Calculated properties

cubic Ni2B (Fm-3m) by r2SCAN -> volume 9.3 Å³ per atom; vs expt.: Ni2B (I4/mcm): volume 8.82 Å³/atom (diffraction)
20% MoS2-alloyed WS2:Ta (N_Ta = 10^20.55 cm⁻³, T_growth = 1100 °C, anion share = 0.7) by r²SCAN (remark: in holes, at the solubility limit) -> log10 of the doping limit per cm³ 20.83
tetragonal CaRuRhP2 (P4/nmm) by r2SCAN -> volume 15.9 Å³ per atom
orthorhombic EuPtIn2 (Cmcm) by r2SCAN -> density 10.18 g/cm³, energy above competing phases -29 meV/atom, cohesive energy 4.00 eV/atom, states at Fermi level 0.65 per eV per atom
LaZnGaO4 (I-4) by r²SCAN, of the electrons alone, at long wavelengths -> refractive index 1.977, birefringence 0.049
trigonal Ag3Cr2F12 (P-31m) by r²SCAN+U -> magnetic moment 0.18 μB per atom
CaMgPd (Pnma) by r2SCAN -> magnetic moment 0.00 μB per atom
rhombohedral WS2 by HSE06 -> calculated band gap 1.60 eV; vs expt.: optical gap 2.07 eV (3R)
K2InBi (Ibca) by r2SCAN -> density 4.19 g/cm³, cohesive energy 1.98 eV/atom
MgRh3SiB (P-62m) by PBEsol, quasi-harmonic to first order -> mean linear thermal expansion at 300 K by PBEsol 10.0 10⁻⁶/K, mean linear thermal expansion from 300 to 1000 K by PBEsol 11.0 10⁻⁶/K, mean Grüneisen parameter at 300 K by PBEsol 2.13, thermal pressure coefficient at 300 K by PBEsol 6.19 MPa/K
tetragonal CaCd2In (P4/mmm), wavelength: 633, thickness: 10 by PBEsol, from the optical spectrum -> plasma energy of the free electrons 7.33 eV
monoclinic Sr2P2Se6 (P2_1/c) by r²SCAN with independent particles and HSE06's gap, where absorption reaches 1 per μm -> photon energy at which absorption reaches 1 per μm 3.38 eV
monoclinic ZrSiN2O (Cc) by mBJ -> hole mass (harmonic mean over directions) 2.507 m_e
YAlO3 (R-3c), gap: HSE06, wavelength: 589, thickness: 500 by r2SCAN -> calculated Kane energy of the transition across the least direct gap 0.03 eV
YCuS2 (C2/m) by r2SCAN -> volume 23.1 Å³ per atom; vs expt.: YCuS2 (Pnma): volume 21.06 Å³/atom (diffraction)
hexagonal ScAuSi (P-6m2) by r2SCAN -> volume 17.7 Å³ per atom; vs expt.: volume 17.42 Å³/atom (diffraction)